Calculated properties

compound  space group  case  theory  atomic volume [Å³/atom]  experiment
BaPbFeMoO6  R3m  -  r2SCAN meta-GGA  12.9  -
C36H20N10O10Pb2  #2  -  r2SCAN+rVV10  10.2  -
C8H12P4  #2  -  r2SCAN+D3(BJ)  12.4  -
CaAl7  Fm-3m  -  r2SCAN meta-GGA  17.9  -
LaCoIn2Bi  P4/mmm  -  vdW-DF  28.1  -
TbTl  Pm-3m  -  r2SCAN+rVV10  26.6  volume 26.58 Å³/atom (diffraction)
Ti4N5  I4/m  -  r2SCAN meta-GGA  10.2  -
PtCs2  #164  -  HSE06+D3  40.2  -
Ag3Co3Se5S  Cm  -  MACE-MPA-0+D3(BJ) (machine-learned potential)  18.7  -
Cu2RuZr  #123  -  r2SCAN meta-GGA  14.4  -
WV2Te6  #12  -  r2SCAN+rVV10  26.0  -
tetragonal TiSrO3  -  -  SevenNet-l3i5+D3(BJ) (machine-learned potential)  12.0  volume 11.84 Å³/atom (diffraction)
AlHg2AgS4  #121  -  HSE06 hybrid DFT  23.6  -
IrRhSi2  #4  spin-paired calculation  r2SCAN meta-GGA  13.0  -
In7N2P4As  #160  -  r2SCAN+D3(BJ)-ATM  22.8  -
Ga3P4  #143  -  r2SCAN+rVV10  19.8  -